r2SCAN meta-GGA gives CrCu₃ (Pm-3m) (on the lattice of CrIr3) a calculated band gap Eg of 0.00 eV. r²SCANh predicts that LiNb₈O₁₀ (I4₁/amd) has a formation energy from the elements of -2.32 eV/atom. r2SCAN meta-GGA predicts that ZrPdGe (Pnma) has an rms vibrational amplitude of zirconium along a single axis at T = 298 K of 0.066 Å, an rms vibrational amplitude of palladium along a single axis at T = 298 K of 0.072 Å and an rms vibrational amplitude of germanium along a single axis at T = 298 K of 0.068 Å. r2SCAN meta-GGA predicts that InAsTe₃ (P2₁/c) (temperature: 300) has a lattice thermal conductivity along the c axis at 300 K (BTE, r2SCAN) of 0.46 W m-1 K-1. r2SCAN meta-GGA gives β-Y2Si2O7 (C2/m) a shear modulus G of 62 GPa and a tensile modulus of 164 GPa. In experiments on it, the shear modulus is 65 GPa and the Young's modulus is 188 GPa (beta (type C), ceramic, 300 K, nanoindentation). r2SCAN meta-GGA predicts that V₄Mo₃Pt (P4/mmm) has a DOS at the Fermi level of 0.65 per eV per atom. r2SCAN meta-GGA predicts that CaMg₂Au (Cmcm) has an rms displacement u_rms of Au along [100] at T = 298 K of 0.098 Å, a √⟨u_b²⟩ of Au at 298 K of 0.109 Å and an Au c-axis RMS displacement at 298 K of 0.103 Å. r2SCAN meta-GGA gives K₄MgH₆ (P4/mnc) an energy above the convex hull of 58 meV per atom, a cohesion energy of 2.01 eV/atom and a ρ_calc of 1.45 g cm⁻³. r2SCAN meta-GGA predicts that TlGeBrF₆ (P1) has a Tl 6s PDOS per atom integrated over occupied states of 0.9, an occupied Tl 6s band center relative to the valence band maximum of -5.20 eV, a Tl 6p PDOS per atom integrated over occupied states of 0.6, an occupied Tl 6p band center relative to the valence band maximum of -3.12 eV, a Ge 4s PDOS per atom integrated over occupied states of 0.5 and an occupied Ge 4s band center relative to the valence band maximum of -7.63 eV. HSE06 with spin–orbit coupling predicts that hole-type charge carriers in Zn₂Sn₂SbAs₃ (C2) has a Seebeck coefficient (1e+18 cm⁻³ doping, 600 K) of 472 μV/K, a Seebeck coefficient (1e+19 cm⁻³ doping, 600 K) of 295 μV/K, a Seebeck coefficient (1e+20 cm⁻³ doping, 600 K) of 147 μV/K and a Seebeck coefficient (1e+21 cm⁻³ doping, 600 K) of 62 μV/K. r²SCAN with spin–orbit coupling predicts that EuGe2-type CaSi2 (P-3m1) (remark: The undoped crystal's own electrons and holes change the coefficient by 10 μV/K or more up to 10²¹ per cm³ at 300 K, up to 10²¹ at 600 K and up to 10²¹ at 900 K, and the second set's often at heavier doping and lower temperature too. Those values, of which some even have their sign reversed, hang on the overlap, and on giving electrons and holes the same relaxation time. r2SCAN can close a real gap) has a Seebeck coefficient along a at zero doping and T = 300 K of -15 μV/K, a Seebeck coefficient along a at zero doping and T = 600 K of -30 μV/K, a Seebeck coefficient along a at zero doping and T = 900 K of -43 μV/K, a Sc (undoped, 300 K) of 6 μV/K, a Sc (undoped, 600 K) of 7 μV/K and a Sc (undoped, 900 K) of 12 μV/K. r²SCAN+U gives FeGaSbO₆ (C2/c) an average self-force constant of Fe of 184 N/m, an average self-force constant of Ga of 261 N/m, an average self-force constant of Sb of 525 N/m and an average self-force constant of O of 215 N/m. r2SCAN meta-GGA gives GdAu2In (Fm-3m) a net spin moment of 0.00 μ_B/atom. SCAN predicts that InSn (P4/mmm) has a density of electronic states g(E) within roughly 0.2 eV on either side of the Fermi level of 0.518 states/eV per atom. r²SCAN+rVV10 shifted to the HSE06 gap predicts that In₂GaF₅ (I4mm) has an optical absorption edge at 1 μm⁻¹ (direct transitions only) of 3.69 eV, a calculated absorption onset energy minus bandgap of 0.34 eV, an optical absorption edge at 10 μm⁻¹ (direct transitions only) of 3.84 eV, an α_direct at λ = 589 nm of 0.00 per μm and an ideal PCE at 0.5 μm absorber thickness (direct transitions only) of 0.7 %. HSE06 hybrid DFT gives strontium cobalt tungstate (C2/m) a calculated minimum vertical gap between the valence and conduction bands of 3.36 eV and a calculated band gap in the presence of spin-orbit coupling of 3.17 eV.